In experiments on NdGaO3 (Pnma), the volume is 11.44 Å³/atom (diffraction). Within r²SCAN, NdGaO3 (NGO) (R-3c) is found to have a volume of 11.5 A^3/atom. Within r2SCAN+rVV10, ZrAgRbSeS2 (P2_1/m) is found to have a VBM-referenced center of mass of the occupied Se 4p partial DOS of -2.62 eV, an occupation n_3p per S atom of 4.8 and a VBM-referenced center of mass of the occupied S 3p partial DOS of -3.20 eV. ordered Cd0.25Zn0.75Se (Pmm2) was studied in PBEsol, where its minimum optical phonon frequency ω_min at the Γ point (imaginary modes negative) equals 45.08 cm⁻¹, its isotropic average of the lattice thermal conductivity tensor at room temperature equals 7.710 W/m·K and its Tr(κL)/3 at room temperature with zero isotopic mass variance equals 7.906 W/m·K. IrO3 (iridium trioxide) (R-3c) was studied in r²SCAN, where its volume equals 10.6 A^3/atom. ordered CaPd2Sn1.5Ge0.5 (P-4m2) was studied in r²SCAN, where its reflectance at 450 nm equals 45 %, its reflectance at 550 nm equals 68 %, its reflectance at 633 nm equals 74 % and its reflectance at 650 nm equals 74 %. InRhLi4 (P2_1/m) was studied in r²SCAN, where its ħω_p equals 4.21 eV, its rms electron group velocity at EF equals 5.16 ×10⁵ m/s, its product of resistivity and mean free path equals 15.3 ×10⁻¹⁶ Ω m², its minimum plasma frequency equals 2.87 eV, its maximum plasma energy ħω_p equals 5.20 eV and its resistivity–mean free path product along the best axis equals 9.84 ×10⁻¹⁶ Ω m². PtV6Sb (Pm-3) was studied in r²SCAN, where its computed band gap equals 0.00 eV. Within r²SCAN, V_Ta^× in Ta2B (ditantalum boride) (I4/mcm) (Ta-rich limit) (remark: Another defect let the crystal relax to a form that is 9 meV per atom lower, so the crystal may be unstable, though in a metal so small a gain may come from the sampling of k-points) is found to have a formation energy of 4.09 eV.